Simulation summary

At the PBEsol+SOC level, ScHfB4 (P6/mmm) shows an electrical resistivity at 300 K of 6.9 μΩ·cm.

At the r2SCAN level, trigonal Mo$_{2}$C (molybdenum carbide) (P-31m, trigonal) shows an electrical resistivity at 300 K of 49.0 μΩ·cm. In experiments on Mo2C (phase not stated), the resistivity is 57 μΩ cm.

At the r2SCAN level, tetragonal ScV$_{2}$Al$_{4}$ intermetallic (I4/mmm, tetragonal) shows an electrical resistivity at 300 K of 20.9 μΩ·cm.

At the PBEsol level, V$_{2}$AlC MAX phase shows an electrical resistivity at 300 K of 16.2 μΩ·cm. In experiments on V2AlC (P63/mmc), the resistivity is 25 μΩ cm (300 K).

At the r2SCAN level, B19 WIr shows an electrical resistivity at 300 K of 12.0 μΩ·cm.

According to PBEsol, cubic Fe$_{4}$AlSi$_{3}$ (iron aluminum silicide) (Im-3m, cubic) has an electrical resistivity at 300 K of 7.5 μΩ·cm.

According to r2SCAN, monoclinic RhPt$_{3}$Bi$_{8}$ intermetallic (P2/m, monoclinic) has an electrical resistivity at 300 K of 18.7 μΩ·cm.

At the r2SCAN level, orthorhombic Ge1 Hf2 Si1 (Amm2, orthorhombic) shows an electrical resistivity at 300 K of 18.2 μΩ·cm.

At the r2SCAN level, hexagonal Ti$_{3}$S$_{4}$ (titanium sulfide) (P6$_{3}$/m, hexagonal) shows an electrical resistivity at 300 K of 70.0 μΩ·cm.

At the PBEsol+SOC level, cubic LaPt$_{4}$In intermetallic (F-43m, cubic) shows an electrical resistivity at 300 K of 88.0 μΩ·cm.

According to PBEsol, orthorhombic Nb$_{3}$Mo$_{3}$Al$_{2}$ intermetallic (Pmm2, orthorhombic) has an electrical resistivity at 300 K of 95.8 μΩ·cm.

At the PBEsol level, hexagonal Ru$_{5}$Ni intermetallic (P-6m2, hexagonal) shows an electrical resistivity at 300 K of 10.5 μΩ·cm.